With r2SCAN meta-GGA, we obtain for BaSn5 [Immm] a ΔE_hull of 61 meV per atom, an atomization energy per atom of 3.34 eV per atom, a D(E_F) of 0.41 per eV per atom, a bare Sommerfeld coefficient of 5.76 mJ/(mol K²), a density ρ of 6.53 g/cc and a SOC-corrected formation energy of -0.288 eV per atom. Measurements on BaSn5 (P6/mmm) find a Sommerfeld coefficient of 10.8 mJ/(mol K²) (roughly, down to 0.4 K, by relaxation calorimetry, on a single crystal).

With r2SCAN meta-GGA, we obtain for La8Ag2Al [No. 12] a ΔE_hull of 24 meV per atom, an atomization energy per atom of 3.88 eV per atom, a D(E_F) of 0.82 per eV per atom, a bare Sommerfeld coefficient of 21.2 mJ/(mol K²) and a density ρ of 6.39 g/cc.

With r2SCAN meta-GGA, we obtain for Zr3NbIn2 [Cmmm] a ΔE_hull of 28 meV per atom, an atomization energy per atom of 5.01 eV per atom, a D(E_F) of 0.61 per eV per atom, a bare Sommerfeld coefficient of 8.64 mJ/(mol K²) and a density ρ of 7.66 g/cc.

With r2SCAN meta-GGA, we obtain for Ti6PdSn [No. 200] a ΔE_hull of 21 meV per atom, an atomization energy per atom of 4.75 eV per atom, a D(E_F) of 1.00 per eV per atom, a bare Sommerfeld coefficient of 18.88 mJ/(mol K²), a density ρ of 6.29 g/cc and a SOC-corrected formation energy of -0.322 eV per atom.

With r2SCAN meta-GGA, we obtain for Hf6NiIr5 [No. 71] a ΔE_hull of 81 meV per atom, an atomization energy per atom of 7.42 eV per atom, a D(E_F) of 0.57 per eV per atom, a bare Sommerfeld coefficient of 16.1 mJ/(mol K²), a density ρ of 16.86 g/cc and a SOC-corrected formation energy of -0.885 eV per atom.

With r2SCAN meta-GGA, we obtain for Ca2Pt2O7 [No. 227] a ΔE_hull of 39 meV per atom, an atomization energy per atom of 4.81 eV per atom, a D(E_F) of 0.49 per eV per atom, a bare Sommerfeld coefficient of 12.8 mJ/(mol K²), a density ρ of 7.25 g/cc and a SOC-corrected formation energy of -1.620 eV per atom.

With r2SCAN meta-GGA, we obtain for SrCo3Ga2 [No. 191] a ΔE_hull of 235 meV per atom, an atomization energy per atom of 3.67 eV per atom, a D(E_F) of 0.61 per eV per atom, a bare Sommerfeld coefficient of 8.58 mJ/(mol K²) and a density ρ of 6.89 g/cc.

Calculations on Tl3Cr2HfS6 [C2/m] with r2SCAN meta-GGA yield a ΔE_hull of 12 meV per atom, an atomization energy per atom of 4.13 eV per atom, a D(E_F) of 0.19 per eV per atom, a bare Sommerfeld coefficient of 5.3 mJ/(mol K²), a density ρ of 6.85 g/cc and a SOC-corrected formation energy of -0.998 eV per atom.

With r2SCAN meta-GGA, we obtain for TbRh3B2 [No. 191] a ΔE_hull of 0.0 meV per atom, a D(E_F) of 0.36 per eV per atom, a bare Sommerfeld coefficient of 5.04 mJ/(mol K²) and a density ρ of 10.35 g/cc.

Calculations on MnPd6Sb [No. 123] with r2SCAN meta-GGA yield a ΔE_hull of 8 meV per atom, an atomization energy per atom of 4.18 eV per atom, a D(E_F) of 0.49 per eV per atom, a bare Sommerfeld coefficient of 9.28 mJ/(mol K²), a density ρ of 10.89 g/cc and a SOC-corrected formation energy of -0.381 eV per atom.

With r2SCAN meta-GGA, we obtain for Ru4PtGa5 [No. 123] a ΔE_hull of 37 meV per atom, an atomization energy per atom of 4.91 eV per atom, a D(E_F) of 0.63 per eV per atom, a bare Sommerfeld coefficient of 14.9 mJ/(mol K²), a density ρ of 11.49 g/cc and a SOC-corrected formation energy of -0.391 eV per atom.

Calculations on Ti8CN2 [No. 12] with r2SCAN meta-GGA yield a ΔE_hull of 100 meV per atom, an atomization energy per atom of 5.88 eV per atom, a D(E_F) of 0.70 per eV per atom, a bare Sommerfeld coefficient of 18.1 mJ/(mol K²) and a density ρ of 4.69 g/cc.

With r2SCAN meta-GGA, we obtain for SrAgAl [No. 62] a ΔE_hull of 25 meV per atom, an atomization energy per atom of 3.02 eV per atom, a D(E_F) of 0.35 per eV per atom, a bare Sommerfeld coefficient of 2.49 mJ/(mol K²) and a density ρ of 4.99 g/cc.

Calculations on La2Pt4Ga3Bi [No. 115] with r2SCAN meta-GGA yield a ΔE_hull of 69 meV per atom, an atomization energy per atom of 5.10 eV per atom, a D(E_F) of 0.50 per eV per atom, a bare Sommerfeld coefficient of 11.9 mJ/(mol K²), a density ρ of 11.75 g/cc and a SOC-corrected formation energy of -0.923 eV per atom.

With r2SCAN meta-GGA, we obtain for U3Si2 [No. 127] a ΔE_hull of 96 meV per atom, an atomization energy per atom of 5.42 eV per atom, a D(E_F) of 1.19 per eV per atom, a bare Sommerfeld coefficient of 14.00 mJ/(mol K²), a density ρ of 11.69 g/cc and a SOC-corrected formation energy of -0.306 eV per atom. Measurements on it find a density of 12.2 g/cm³ (ε, tetragonal) and a formation enthalpy of -166 kJ/mol (by high-temperature drop calorimetry).

With r2SCAN meta-GGA, we obtain for SrCoZn [No. 74] a ΔE_hull of 298 meV per atom, an atomization energy per atom of 2.50 eV per atom, a D(E_F) of 0.38 per eV per atom, a bare Sommerfeld coefficient of 2.67 mJ/(mol K²) and a density ρ of 5.89 g/cc.

Calculations on Mg6Zn7 [R-3m] with r2SCAN meta-GGA yield a ΔE_hull of 17 meV per atom, an atomization energy per atom of 1.70 eV per atom, a D(E_F) of 0.29 per eV per atom, a bare Sommerfeld coefficient of 8.8 mJ/(mol K²) and a density ρ of 4.49 g/cc.

Calculations on NiAu6 [C2/m] with r2SCAN meta-GGA yield a ΔE_hull of 78 meV per atom, an atomization energy per atom of 3.52 eV per atom, a D(E_F) of 0.45 per eV per atom, a bare Sommerfeld coefficient of 7.42 mJ/(mol K²) and a density ρ of 17.52 g/cc.

With r2SCAN meta-GGA, we obtain for Zr2P [No. 62] a ΔE_hull of 20 meV per atom, an atomization energy per atom of 6.10 eV per atom, a D(E_F) of 0.77 per eV per atom, a bare Sommerfeld coefficient of 5.43 mJ/(mol K²) and a density ρ of 6.29 g/cc.

With r2SCAN meta-GGA, we obtain for Sc8As3NS3 [R-3m] a ΔE_hull of 104 meV per atom, an atomization energy per atom of 5.33 eV per atom, a D(E_F) of 0.56 per eV per atom, a bare Sommerfeld coefficient of 20.0 mJ/(mol K²) and a density ρ of 3.99 g/cc.

With r2SCAN meta-GGA, we obtain for SrNiRuGe2 [No. 119] a ΔE_hull of 0.0 meV per atom, an atomization energy per atom of 4.64 eV per atom, a D(E_F) of 0.31 per eV per atom, a bare Sommerfeld coefficient of 3.60 mJ/(mol K²) and a density ρ of 7.03 g/cc.

Calculations on MoMnB3 [No. 63] with r2SCAN meta-GGA yield a ΔE_hull of 63 meV per atom, an atomization energy per atom of 5.88 eV per atom, a D(E_F) of 0.32 per eV per atom, a bare Sommerfeld coefficient of 3.70 mJ/(mol K²) and a density ρ of 7.09 g/cc.

With r2SCAN meta-GGA, we obtain for Au5Ge2 [No. 15] a ΔE_hull of 82 meV per atom, an atomization energy per atom of 3.47 eV per atom, a D(E_F) of 0.35 per eV per atom, a bare Sommerfeld coefficient of 5.81 mJ/(mol K²), a density ρ of 14.1 g/cc and a SOC-corrected formation energy of 0.081 eV per atom.

Calculations on Y3RhGe2 [Pnma] with r2SCAN meta-GGA yield a ΔE_hull of 11 meV per atom, an atomization energy per atom of 5.25 eV per atom, a D(E_F) of 0.39 per eV per atom, a bare Sommerfeld coefficient of 5.58 mJ/(mol K²) and a density ρ of 6.18 g/cc.

With r2SCAN meta-GGA, we obtain for ZrNi9In2 [No. 166] a ΔE_hull of 49 meV per atom, an atomization energy per atom of 4.54 eV per atom, a D(E_F) of 0.81 per eV per atom, a bare Sommerfeld coefficient of 22.9 mJ/(mol K²) and a density ρ of 9.07 g/cc.

Calculations on La2Rh4Bi3Sb [No. 115] with r2SCAN meta-GGA yield a ΔE_hull of 38 meV per atom, an atomization energy per atom of 4.57 eV per atom, a D(E_F) of 0.56 per eV per atom, a bare Sommerfeld coefficient of 13.3 mJ/(mol K²), a density ρ of 10.31 g/cc and a SOC-corrected formation energy of -0.622 eV per atom.

With r2SCAN meta-GGA, we obtain for Sc4RhIn [No. 216] a ΔE_hull of 21 meV per atom, an atomization energy per atom of 4.59 eV per atom, a D(E_F) of 0.53 per eV per atom, a bare Sommerfeld coefficient of 7.56 mJ/(mol K²) and a density ρ of 5.06 g/cc.

Calculations on Sc3Zr5 [No. 25] with r2SCAN meta-GGA yield a ΔE_hull of 21 meV per atom, an atomization energy per atom of 5.06 eV per atom, a D(E_F) of 0.80 per eV per atom, a bare Sommerfeld coefficient of 15.12 mJ/(mol K²) and a density ρ of 5.14 g/cc.

With r2SCAN meta-GGA, we obtain for Hf3Co2Pd2As4 [No. 6] a ΔE_hull of 35 meV per atom, an atomization energy per atom of 5.13 eV per atom, a D(E_F) of 0.43 per eV per atom, a bare Sommerfeld coefficient of 11.2 mJ/(mol K²), a density ρ of 10.51 g/cc and a SOC-corrected formation energy of -0.744 eV per atom.

Calculations on Fe7Ge [No. 139] with r2SCAN meta-GGA yield a ΔE_hull of 66 meV per atom, an atomization energy per atom of 4.55 eV per atom, a D(E_F) of 0.50 per eV per atom, a bare Sommerfeld coefficient of 9.36 mJ/(mol K²) and a density ρ of 7.93 g/cc.

With r2SCAN meta-GGA, we obtain for Mo2IrB2 [No. 127] a ΔE_hull of 57 meV per atom, an atomization energy per atom of 6.57 eV per atom, a D(E_F) of 0.37 per eV per atom, a bare Sommerfeld coefficient of 4.35 mJ/(mol K²), a density ρ of 11.99 g/cc and a SOC-corrected formation energy of -0.413 eV per atom.

Calculations on Ni2Ir [No. 62] with r2SCAN meta-GGA yield a ΔE_hull of 48 meV per atom, an atomization energy per atom of 5.44 eV per atom, a D(E_F) of 1.15 per eV per atom, a bare Sommerfeld coefficient of 8.16 mJ/(mol K²), a density ρ of 14.3 g/cc and a SOC-corrected formation energy of 0.024 eV per atom.